First-principles data

4H-SiC, carbon-site chromium (Cr_C), site 2a at 0 0 0.19; DD-RSH-CAM (remark: further charges may be stable); spectral width of the emission at T = 300 K (h⁺ capture, initial q = 0): 0.39 eV
DyCuAs2 (space group P4/nmm); r2SCAN; average Bader volume per Dy atom: 16.0 Å³; average Bader volume per Cu atom: 12.8 Å³; average Bader volume per As atom: 22.7 Å³
film of hexagonal MoN (10-10) on anti-ThCr2Si2-type Gd2BiO2 (001); r2SCAN+rVV10; W_sep: 3.01 J m-2; shortest nearest-neighbor distance across the interface: 2.36 Å; CPD: 0.872 eV
a-(Ta2O5)0.508(SiO2)0.387(La2O3)0.105; r2SCAN+rVV10 (remark: a learned potential made the glass); Cahill minimum lattice thermal conductivity at 300 K: 0.75 W m⁻¹ K⁻¹; high-temperature limit of the Cahill-Pohl minimum thermal conductivity: 0.81 W m⁻¹ K⁻¹; compressional wave velocity: 3.94 km s⁻¹; shear wave velocity: 2.23 km s⁻¹
tetragonal FePt (100)/tetragonal BaSe3 (101) interface; r2SCAN+rVV10 with HSE06 band edges (remark: this method failed a lab check: a barrier's change between two metals on one substrate); n-type Schottky barrier height: 1.02 eV; p-type Schottky barrier height: 0.839 eV
MgIrB (space group P-6m2); r2SCAN; bare Drude plasma energy: 7.02 eV; lowest unscreened intraband plasma energy over electric-field directions: 6.61 eV; lowest plasmon energy: 2.20 eV; interband transition threshold: 0.48 eV; width of the transparent window on the high-energy side of the plasmon: 0.00 eV; localized surface plasmon resonance quality factor −ε1/ε2 at 633 nm: 1.6
LaInGa2 (space group P4/mmm); r2SCAN; number of 5d electrons per lanthanum atom in filled states: 2.5; DOS-weighted average of E − EF over occupied La 5d states: -2.23 eV; number of 4f electrons per lanthanum atom in filled states: 0.1; DOS-weighted average of E − EF over occupied La 4f states: -1.31 eV; number of 5s electrons per indium atom in filled states: 1.1; DOS-weighted average of E − EF over occupied In 5s states: -5.12 eV
BiGaZrO5 (space group C2/c), conduction electrons; HSE06 with spin–orbit coupling; (S²σ/τ)_max at T = 300 K: 12 ×10¹⁰ W/(m K² s); (S²σ/τ)_max at T = 600 K: 27 ×10¹⁰ W/(m K² s); (S²σ/τ)_max at T = 900 K: 36 ×10¹⁰ W/(m K² s)
amorphous As40Ge20Te40; r2SCAN+rVV10 (remark: a learned potential made the glass); mass density ρm: 5.18 g/cm^3
langasite-type Sr3Fe3Si2NbO14, spins up-up-down; DD-RSH-CAM (remark: doubtful: differences from other cells or methods may come from unequal k-meshes, smearings or other settings); maximum site-projected spin moment: 4.386 Bohr magnetons; vs experiment: Sr3Fe3Si2NbO14 (P321): ordered moment 3.87 μB (for Fe, 1.8 K, neutron powder diffraction)
Ir(111) on MoO2(100) (tugarinovite structure); r2SCAN+rVV10 (remark: this method failed its lab check); W_sep: 1.88 J m-2; metal–substrate work of adhesion Wa (not exceeding 2σ_metal): 1.88 J m-2; Young's contact angle: 111 °
Ca2LaZn3 (space group Cmmm); r2SCAN; L*: 83; a* (CIELAB colour): -4; CIELAB b* (+ yellow, − blue): 4; C*ab: 6
Ga2InPAs2 (space group P3m1), -3% biaxial strain in the (0001) plane; PET-OMAD-S (machine-learned potential); elastic strain energy: 19.01 meV/atom; average in-plane stress (tensile positive): -4.464 GPa
Co0.25Ga1.75O3 (space group C2/m), randomly mixed alloy; r2SCAN; average gallium–oxygen nearest-neighbour (NN) separation: 1.94 Å; average cobalt–oxygen nearest-neighbour (NN) separation: 1.89 Å
diamond cubic Si, substitutional sulfur dopant neighboring a substitutional gold dopant (S_Si–Au_Si); HSE06; transition level ε(+1/0) measured from the VBM: 0.53 eV; transition level ε(+1/0) measured down from the CBM: 0.61 eV; transition level ε(0/-1) measured from the VBM: 0.97 eV; transition level ε(0/-1) measured down from the CBM: 0.17 eV
MgGa2SiN4 (space group I-42m); PET-OMAD-S (machine-learned potential); atomic volume: 11 A^3/atom
MnGaTeO6 (space group C2/c), at 600 K; r2SCAN+U; median heat-carrier MFP: 14 nm; v_median of heat-carrying phonons: 3.4 km s⁻¹; median relaxation time of heat-carrying phonons: 4.2 ps
EuLu2O4 (space group Pnma); r2SCAN; E_hull: 0.0 meV/atom; energy of cohesion: 6.80 eV atom⁻¹; crystallographic density Dx: 9.77 g/cm^3
ordered Mg0.5Zn0.5Te (space group P-4m2), tellurium-site fluorine (F_Te); r2SCAN+rVV10 with HSE06 band edges; transition level ε(+1/-1) measured from the VBM: 1.74 eV; transition level ε(+1/-1) measured down from the CBM: 0.80 eV
Rb2Pu3ZrO12 (space group Cm); r2SCAN; electron DOS mass mde: 6.8 m0; Nc at 300 K: 4.5e+20 per cm³; energy separation to the next conduction band of the same spin: 0.02 eV; E_CBM(opposite spin) − E_CBM: 0.76 eV; mh*: 8.2 m0; density of states effective mass of holes: 6.2 m0
YBiO4 (space group I41/amd); r2SCAN; crystallographic density Dx: 7.97 g/cm^3; energy relative to competing phases: 135 meV/atom; energy of cohesion: 5.03 eV atom⁻¹
Gd2W4O15 (space group P21/c); r2SCAN; E_hull: 24 meV/atom; energy of cohesion: 6.64 eV atom⁻¹; crystallographic density Dx: 6.24 g/cm^3; spin-orbit-corrected formation energy per atom: -2.701 eV atom⁻¹
KRaEuWO6 (space group F-43m); r2SCAN shifted to the HSE06 gap; E_onset (direct absorption, α = 10/μm): 3.49 eV; linear absorption coefficient (direct transitions, 589 nm): 0.00 per μm; ideal solar cell efficiency for a 0.5 μm thick absorber with direct absorption only: 1.7 %
NbVO4 (space group C2/m); r2SCAN+U (remark: without LO-TO splitting); ω_max(Γ): 856 cm⁻¹
ZnV2Te2O10 (space group P-1); r2SCAN; mh* (22° from b): 0.70 m0; hole effective mass at 17° from the c axis: 3.0 m0; hole effective mass at 6° from the a* axis: 7.7 m0
Rh2ZnB (space group R3m); r2SCAN; ρλ along the worst axis: 11.2 ×10⁻¹⁶ Ω m²
MnTaO4 (space group P2/c), (011) surface, ending in O over Mn; r2SCAN+U; local moment on the manganese atoms nearest the surface: 3.19 Bohr magnetons
rock-salt BaTe; r2SCAN with spin–orbit coupling; ratio of electrical conductivity to relaxation time at 900 K without doping: 0.00026 ×10¹⁸ per Ω m s
Ni2PdTe2 (space group C2/c); r2SCAN; imaginary part of the interband dielectric function at 3 eV: 9.8; imaginary part of the interband dielectric function at 5 eV: 6.9
Y2MgPd9 (space group P4/mmm); r2SCAN; ρλ along the worst axis: 16.3 ×10⁻¹⁶ Ω m²
YTiO3F (space group C2/m); r2SCAN; number of 4d electrons per yttrium atom in filled states: 1.1; occupied Y 4d band center relative to the valence band maximum: -2.61 eV; number of 3d electrons per titanium atom in filled states: 1.9; occupied Ti 3d band center relative to the valence band maximum: -2.60 eV; number of 2p electrons per oxygen atom in filled states: 4.9; occupied O 2p band center relative to the valence band maximum: -1.65 eV
La3RhAuO (space group P21/m); r2SCAN; NN La–O separation: 2.38 Å; NN La–Rh separation: 2.84 Å; NN La–Au separation: 3.16 Å